DFT results

When hexagonal AuLaSb in P6<sub>3</sub>/mmc, no. 194 is calculated with r2SCAN with spin–orbit coupling (remark: The undoped crystal's own electrons and holes change the coefficient by 10 μV/K or more up to 10²⁰ per cm³ at 300 K, up to 10²⁰ at 600 K and up to 10²⁰ at 900 K, and the second set's often at heavier doping and lower temperature too. Those values, of which some even have their sign reversed, hang on the overlap, and on giving electrons and holes the same relaxation time. r2SCAN can close a real gap), the number density of carriers of each sign without doping at 300 K is 3.2e+19 cm^-3, the number density of carriers of each sign without doping at 600 K is 5.9e+19 cm^-3 and the number density of carriers of each sign without doping at 900 K is 1e+20 cm^-3. We ran DFT (r2SCAN) on Gd2In in P63/mmc and found that its DOS(E<sub>F</sub>) is 0.85 per eV per atom. When tetragonal Ga<sub>2</sub>In<sub>3</sub>P<sub>4</sub>As in I-4m2, no. 119 (at 3 GPa) is calculated with B1WC, the calculated band gap is 1.61 eV. When PbAs2O6 in P-31m (at 300 K) is calculated with DFT (r2SCAN), the lattice thermal conductivity κ<sub>L</sub> of an individual 100 nm crystallite along the a axis is 8.3 W m⁻¹ K⁻¹, the b-axis κ<sub>ph</sub> within one 100 nm crystallite is 8.3 W m⁻¹ K⁻¹ and the κ<sub>L</sub> along c in a single 100 nm grain is 2.1 W m⁻¹ K⁻¹. When tetragonal SnHf<sub>3</sub> in I4/mmm, no. 139 is calculated with Eliashberg theory (on r2SCAN's linear response, with PBEsol's spin-orbit correction), the λ⟨ω²⟩ (r2SCAN, with any SOC correction) is 67 meV² and the Allen-Dynes logarithmic average frequency ω<sub>ln</sub> (r2SCAN, any SOC correction included) is 12.1 meV. We ran HSE06 with spin–orbit coupling on the junction between Ga<sub>0.4375</sub>Al<sub>0.5625</sub>Sb and Al<sub>0.5625</sub>In<sub>0.4375</sub>Sb, pseudomorphic on GaSb(001) and found that its conduction band step from the first layer to the second layer is 0.0257 eV, its valence band step from the second layer to the first layer is -0.120 eV, its calculated energy gap of the first layer is 1.23 eV and its calculated energy gap of the second layer is 1.14 eV. We ran DFT (r2SCAN) on orthorhombic Ga<sub>4</sub>ZnBa<sub>3</sub> in Pmmn, no. 59 and found that its Ga 4p orbital occupancy per atom is 2.8 and its Ga 4p-band center vs. E<sub>F</sub> (occupied states) is -2.02 eV. Measurements on NiTiSb (F-43m) find a = 5.878 Å (diffraction). When half-Heusler NiTiSb is calculated with OFR2, the length of lattice vector a is 5.886 angstrom. When a neutral Ti vacancy in rhombohedral Ta<sub>2</sub>NbTi<sub>2</sub>C<sub>5</sub> in R-3m, no. 166 (pure-element reservoirs, 40-atom supercell) is calculated with DFT-PBEsol, the formation energy is 7.73 eV. When cubic GaPdRhNi in F-43m, no. 216 ((001) in-plane biaxial strain of -1%) is calculated with PBEsol+DMFT, the highest long-lived on-site d-electron moment in the paramagnetic (PM) phase is 0.713 μ_B and the highest instantaneous on-site magnetic moment of the d electrons is 1.164 μ_B. We ran r2SCAN with HSE06 band edges on Fe on Zn's site in Zn3P2S8 in P-4n2 (site 4h at 0 0.5 0.02, in the growth that favours it most) (remark: further charges may be stable) and found that its charge-state +1 formation energy (E<sub>F</sub> at the VB maximum) is -0.36 eV, its charge-state 0 formation energy (E<sub>F</sub> at the VB maximum) is 0.34 eV, its charge-state -1 formation energy (E<sub>F</sub> at the VB maximum) is 2.80 eV, its charge-state -2 formation energy (E<sub>F</sub> at the VB maximum) is 6.20 eV, its charge-state -3 formation energy (E<sub>F</sub> at the VB maximum) is 9.56 eV and its charge-state -4 formation energy (E<sub>F</sub> at the VB maximum) is 13.38 eV. When bilayer ZrI2 is calculated with r2SCAN+rVV10 (remark: this method failed a lab check: normal stiffness), the normal stiffness is 41.0 GPa/nm. We ran DFT (r2SCAN) on orthorhombic Ag<sub>2</sub>Mg<sub>3</sub>Sr<sub>3</sub> in Pnma, no. 62 and found that its DOS(E<sub>F</sub>) is 0.68 per eV per atom. When Ra4La2RuSbO12 in R-3m is calculated with DFT (r2SCAN), the Ru–O nearest-neighbor distance is 1.97 angstrom, the Sb–O nearest-neighbor distance is 2.00 angstrom, the La–O nearest-neighbor distance is 2.35 angstrom and the Ra–O nearest-neighbor distance is 3.05 angstrom. When GdIr2 in Fd-3m is calculated with DFT (r2SCAN), the abs(m<sub>spin</sub>) on Gd (SOC) is 7.08 μ_B and the spin contribution to the total magnetic moment with SOC is 6.97 μB per formula unit. We ran r2SCAN+U and HSE06 on orthorhombic Fe<sub>2</sub>Mg<sub>3</sub>O<sub>7</sub> in Cmc2<sub>1</sub>, no. 36 and found that its highest electromechanical coupling k² in the thickness-shear mode is 5.5 %, its largest thin-film piezoelectric coefficient e<sub>31</sub>,f is 1.01 C/m2 and its highest piezoelectric harvester figure of merit is 5.3 GPa. We ran r2SCAN+U on triclinic TiMnCu<sub>2</sub>O<sub>6</sub> in P1, no. 1 and found that its theoretical density is 5.42 g/cm3 and its energy above the convex hull of competing phases is 107 meV/atom. Measurements on In2HgTe4 (I-42m) find a C33 of 44.7 GPa (defect stannite, single crystal, 77 K, ultrasonic), a C44 of 21.4 GPa (defect stannite, single crystal, ultrasonic pulse superposition) and a C66 of 24.1 GPa (defect stannite, single crystal, ultrasonic pulse superposition). When tetragonal In<sub>2</sub>HgTe<sub>4</sub> in I-42m, no. 121 is calculated with DFT-PBE, the C<sub>33</sub> is 30.1 GPa, the C<sub>44</sub> is 14.8 GPa and the C<sub>66</sub> is 21.4 GPa. When monoclinic ScAgCsCl<sub>6</sub> in C2, no. 5 is calculated with r2SCAN+rVV10, the convex hull distance ΔE<sub>hull</sub> is 76 meV/atom, the atomization energy per atom is 3.61 eV/atom and the theoretical density is 2.86 g/cm3. When chalcopyrite NaPN2 in I-42d is calculated with a model fitted to full electron-phonon transport (PBEsol, on bands fitted to HSE06's), the maximum p-type power factor (direction-averaged, from a model fitted to full matrix elements) is 15 μW/(cm K²). When rhombohedral Ca<sub>2</sub>OS in R-3m, no. 166 is calculated with HSEsol, the net magnetization is 0.00 μ_B/atom. When tetragonal FeMn<sub>4</sub>V<sub>5</sub> in P4/mmm, no. 123 is calculated with DFT (r2SCAN), the Fe magnetic moment is 2.62 μ_B. When monoclinic C<sub>12</sub>H<sub>14</sub>Cl<sub>2</sub>N<sub>2</sub>Sn in P2<sub>1</sub>/c, no. 14 is calculated with r2SCAN+rVV10, the Pugh's ratio B/G is 1.84, the longitudinal sound velocity is 4.03 km s⁻¹, the transverse speed of sound is 2.26 km s⁻¹, the mean sound speed is 2.52 km s⁻¹, the T<sub>D</sub> is 339 K and the minimum lattice thermal conductivity is 0.97 W m⁻¹ K⁻¹. We ran DFT (r2SCAN) on hexagonal V<sub>5</sub>P<sub>3</sub> in P6<sub>3</sub>/mcm, no. 193 and found that its avg. Bader charge (V) is 0.97 e and its avg. Bader charge (P) is -1.61 e.